[r2SCAN shifted to the HSE06 gap] KRhNpS3 (Cmcm, #63): refractive index n (λ → ∞) = 3.99, electronic contribution to the dielectric constant = 15.9, index of refraction n for 589 nm light = 2.58, optical birefringence (λ → ∞) = 2.524, optical anisotropy Δn (589 nm) = 0.802, direct absorption onset at α = 1 μm⁻¹ = 1.16 eV
[r2SCAN meta-GGA] InAsO3 (R3m, #160): per-axis rms displacement of In atoms from equilibrium at 0 K = 0.036 Å, per-axis rms displacement of As atoms from equilibrium at 0 K = 0.042 Å, per-axis rms displacement of O atoms from equilibrium at 0 K = 0.062 Å
[r2SCAN+rVV10] Ca2AcPaP4 (P2/m, #10): VB1–VB2 splitting = 0.29 eV
[HSE06 hybrid DFT] C40 CrSi2 (P6222): κL along a at room temperature (HSE06, BTE) = 24.81 W/(m·K), HSE06-BTE κl ∥ b at room temperature = 24.81 W/(m·K), HSE06 κph(300 K) along the crystallographic c axis from the Peierls–Boltzmann equation = 34.68 W/(m·K), mean free path above which phonons carry half of the heat at room temperature (Boltzmann transport, HSE06) = 42.3 nm, average isotopically pure lattice thermal conductivity at room temperature (BTE, HSE06) = 30.05 W/(m·K), HSE06 four-phonon scattering fraction for heat-carrying modes at room temperature = 4.34 % [experiment: thermal conductivity 10.5 W/(m K) (single crystal, in the basal plane, 300 K, less the electrons' part), thermal conductivity 14.5 W/(m K) (single crystal, along c, 300 K, less the electrons' part)]
[DFT (PBEsol)] Al2SeS (R3m): lowest zone-centre optic mode frequency (negative when imaginary) = 71.57 cm-1
[r2SCAN+rVV10] melt-quenched amorphous Ti0.67Nb0.17Ga0.09Zr0.07O2.04 (remark: a learned potential made the glass): density d = 4.31 g/cm³
[r2SCAN meta-GGA] HoCo3B2 (P6/mmm): electrical resistivity of a square nanowire 8 nm wide at room temperature (r2SCAN) = 9.2 μΩ cm
[r2SCAN meta-GGA] PZT 75/25 (Pm, #6): C11 = 152 GPa, C12 = 98.8 GPa, C13 = 110 GPa, C22 = 243 GPa, C23 = 78.1 GPa, C33 = 187 GPa
[DFT (PBEsol)] NbNi5 (P-62m, #189): near-Fermi-level density of states (DOS, window half-width ≈ 0.2 eV) = 0.842 states/eV per atom, shear modulus (VRH average) = 82.17 GPa, Young's modulus E in the Hill approximation = 220.6 GPa, elastic modulus C11 = 342.5 GPa, elastic modulus C12 = 194.5 GPa, elastic modulus C13 = 156.9 GPa
[r2SCAN+U] Tl2PbCu(NO2)6 (Fmmm, #69): principal EFG component Vzz at the Tl site = -2.35 ×10²¹ V/m², quadrupole asymmetry parameter for thallium = 0.61, principal EFG component Vzz at the Pb site = -9.18 ×10²¹ V/m², quadrupole asymmetry parameter for lead = 0.13, principal EFG component Vzz at the Cu site = -15.3 ×10²¹ V/m², quadrupole asymmetry parameter for copper = 0.15
[HSE06 + SOC] SrPtSi (P213, #198), free holes: thermopower S with 1e+18 carriers/cm³ at 900 K = 20 μV K⁻¹, thermopower S with 1e+19 carriers/cm³ at 900 K = 20 μV K⁻¹, thermopower S with 1e+20 carriers/cm³ at 900 K = 20 μV K⁻¹, thermopower S with 1e+21 carriers/cm³ at 900 K = 21 μV K⁻¹
[r2SCAN+rVV10] C6H8Be2F6N4 (C2/c): C 2p orbital occupancy per atom = 2.8, mean energy of the filled carbon 2p states measured from the valence band edge = -5.38 eV, N 2p orbital occupancy per atom = 3.4, mean energy of the filled nitrogen 2p states measured from the valence band edge = -6.69 eV, H 1s orbital occupancy per atom = 0.6, mean energy of the filled hydrogen 1s states measured from the valence band edge = -7.84 eV